Calculated properties

When Sr₁₂Mn₆O₂₃ (P1̄) is calculated with r2SCAN+U, the electrons per atom (filled shells, Mn 3d) is 4.8, the band centre from the valence band top (filled shells, Mn 3d) is -3.87 eV, the electrons per atom (filled shells, O 2p) is 5.2 and the band centre from the valence band top (filled shells, O 2p) is -2.17 eV.
When Ca2HfZrN4 (P2/m) is calculated with r2SCAN meta-GGA, the bulk modulus is 178 GPa.
We ran r2SCAN meta-GGA on luzonite-type In₀.₂₅Ga₀.₇₅N (temperature: 300 K) and found that its lattice thermal conductivity is 94 W/(m K), its isotopically pure lattice thermal conductivity is 110 W/(m K), its lattice thermal conductivity in 100 nm grains is 31 W/(m K), its lattice thermal diffusivity is 38 mm²/s, its isochoric heat capacity is 2.44 MJ/(m³ K) and its heat capacity weighted anharmonic linewidth percent of frequency is 0.23. As measured, In0.25Ga0.75N (alloy, P63mc) has a thermal conductivity of 2.8 W/(m K) (film, 608 nm, 295 K, time-domain thermoreflectance).
We ran r2SCAN meta-GGA on Cs4BaI5 (I4/m) and found that its volume is 54.9 Å³ per atom.
When CaVMoO₆ (Cc) is calculated with r2SCAN+U, the mean spins with what they induce (V) is 1 μB.
When Ge₅Te₆(1 3 1) (C2/m) (outermost layer Ge₅Te₆, subsurface Ge₅Te₆) is calculated with r2SCAN+rVV10, the surface energy is 0.35 J/m².
When La₃Ga₃Al₂SnO₁₄ (P321) is calculated with r2SCAN meta-GGA (remark: signs depend on the cell's orientation), the piezoelectric stress coefficient (e11) is -0.33 C/m² and the piezoelectric stress coefficient (e14) is 0.20 C/m².
We ran r2SCAN meta-GGA on MgGa2O4 (R3m) and found that its energy above hull is 33 meV/atom, its cohesive energy is 5.04 eV/atom and its density is 5.28 g/cm³. When MgGa2O4 (spinel, Fd-3m) is measured, the density is 5.298 g/cm³ (X-ray density).
When a potassium atom occupying a barium lattice site in Ba₃Al₄O₉ (P1̄) (2i site, fractional coordinates 0.3, 0.22, 0.46, growth regime where this defect forms most readily) is calculated with r2SCAN with HSE06 band edges (remark: further charges may be stable), the formation energy with Fermi level in mid gap is 0.25 eV.
When A15 niobium-germanium is calculated with r2SCAN+rVV10, the density of states within about 0.4 eV of the Fermi level is 1.026 states/eV per atom.
When SrCu₉Ga₄ (I4/mcm) is calculated with r2SCAN meta-GGA, the width of hyperbolic range is 0.00 eV and the mean interband ε2 from 800 to 2500 nm is 48.
We ran r2SCAN meta-GGA on HfTaO₄ (P4/nmm) (at a pressure of 15 GPa) and found that its lattice constant a is 3.498 Å, its lattice constant c is 9.782 Å, its density is 11.75 g/cm³, its mean distance to the nearest neighbour is 2.130 Å, its shortest distance from O to its first shell of neighbours is 2.124 Å and its longest distance from O to its first shell of neighbours is 2.479 Å.
We ran r2SCAN meta-GGA on Cs₂ZnPdF₆ (Fm3̄m) and found that its mean field temperature is 38 K, its Curie Weiss temperature is -113 K, its magnon bandwidth is 20 meV and its fastest magnon speed is 13 km/s.
When C5FeO5 (C2/c) (at 3 GPa) is calculated with r2SCAN+rVV10 (remark: doubtful), the hole mass (harmonic mean over directions) is 5.185 m_e.
We ran MACE-MPA-0 (machine-learned potential) on Cu6SiGe (Pmm2) (-1% uniaxial strain along [100]) and found that its volume is 12.4 Å³ per atom.
When AgAlO2 (P63/mmc) is calculated with r2SCAN meta-GGA, the bulk modulus is 174 GPa.
We ran r2SCAN meta-GGA on Zr₂PdIn (P4/mmm) and found that its absorption of a small sphere in water (400 to 700 nm) is 17 μm²/μm³ and its absorption of a small sphere in water (700 to 1350 nm) is 6.5 μm²/μm³.
We ran DFT (PBEsol) on Sc₂TaCo₂ (Cmmm) and found that its density of states within about 0.2 eV of the Fermi level is 1.165 states/eV per atom.
We ran TM on Ta₂WFe (P4/mmm) and found that its magnetic moment is 0.18 μB per atom.
When δ1-lithium zinc phosphate is calculated with r2SCAN meta-GGA, the rms displacement along one axis at 298 K (Li) is 0.111 Å, the rms displacement along one axis at 298 K (Zn) is 0.092 Å, the rms displacement along one axis at 298 K (P) is 0.078 Å and the rms displacement along one axis at 298 K (O) is 0.099 Å.
We ran r2SCAN+U on Na₃Mg₂NpO₆ (C2/m) and found that its magnetic moment is 0.17 μB per atom.
We ran r2SCAN meta-GGA on the chlorine–vacancy pair moving on the oxygen sublattice in GeO₂ (germania) (P3₁21) (α-quartz, q=+1) and found that its migration barrier (along [0 0 1]) is 3.52 eV, its top of the highest hop in which the guest moves is 3.52 eV and its upper bound on the migration barrier (in all three dimensions) is 3.64 eV.
We ran r2SCAN meta-GGA on Ba₅Mg₄Ag (P4/mmm) and found that its unscreened plasma energy of free electrons is 3.58 eV, its least unscreened plasma energy over polarisations is 3.19 eV, its lowest plasmon is 8.47 eV, its sunlight absorbed by an opaque piece is 43 %, its daylight through a 10 nm film is 34 % and its width of hyperbolic range is 0.00 eV.
We ran r2SCAN meta-GGA on La₂RhPt₃Ga₄ (P4̄m2) and found that its field gradient Vzz (La) is 4.24 ×10²¹ V/m², its field gradient's asymmetry (La) is 0.42, its quadrupole coupling size (La) is 21.1 MHz, its highest NQR line (La) is 4.44 MHz, its field gradient Vzz (Rh) is 3.23 ×10²¹ V/m² and its field gradient's asymmetry (Rh) is 0.00.
When YRhBi₂ (P4/nmm) is calculated with r2SCAN+rVV10, the magnetisation is 0.048 T and the spin polarisation at Fermi level is 3 %.
When defect chalcopyrite cadmium indium telluride (I4̄) is calculated with Boltzmann equation in r2SCAN+rVV10, the share of the lattice thermal conductivity that is tunnelling between modes at 300 K by the Boltzmann equation in r2SCAN is 2.00 %, the ratio of the best direction's lattice thermal conductivity to the worst's at 300 K by the Boltzmann equation in r2SCAN is 1.11, the lattice thermal conductivity in its worst direction at 300 K by the Boltzmann equation in r2SCAN is 2.55 W/(m K), the mean width of the phonons, as a share of their frequency, at 300 K by the Boltzmann equation in r2SCAN is 1.20 % and the mean lattice thermal conductivity in r2SCAN with dispersion forces at 300 K is 2.64 W/(m K). Measurements on CdIn2Te4 (I-4) find a thermal conductivity of 1.2 W/(m K) (300 K).
When Y₂NbVO₈ (I4̄m2) is calculated with HSE06+BSE, the binding energy of the lowest direct exciton is 1.575 eV, the energy of the lowest bright exciton is 3.906 eV and the refractive index at 589 nm with excitons is 2.063.
We ran r2SCAN, from the Fermi surface on Hf₁₃Zr₄C₈ (P3m1) and found that its mean plasma frequency is 2.63 eV.
We ran r2SCAN with hybrid band edges on the Nb₀.₈Sn₀.₂O₂.₄/GaN interface (remark: a learned potential made the glass; this method failed a lab check: barrier for electrons) and found that its electron barrier is 0.661 eV.
When ZrNi2Si2 (I4/mmm) (-2.25% biaxial strain in the (110) plane) is calculated with PET-OMat-S (machine-learned potential) (remark: without LO-TO splitting), the highest zone-center phonon is 522 cm⁻¹.
When Tl₂CeU₂S₆ (C2/m) is calculated with r2SCAN+rVV10, the site moments (Ce) is 0.98 μB and the site moments (U) is 2.24 μB.
We ran r2SCAN with HSE06 band edges on a nitrogen atom occupying an oxygen lattice site in Al₂Ge₂O₇ (C2/c) (8f (0.1, 0.08, 0.1), growth conditions giving the lowest defect formation energy) and found that its formation energy with Fermi level at valence band top (charge +3) is -0.37 eV, its formation energy with Fermi level at valence band top (charge +2) is 0.52 eV, its formation energy with Fermi level at valence band top (charge +1) is 1.69 eV, its formation energy with Fermi level at valence band top (charge 0) is 3.20 eV and its formation energy with Fermi level at valence band top (charge -1) is 6.01 eV.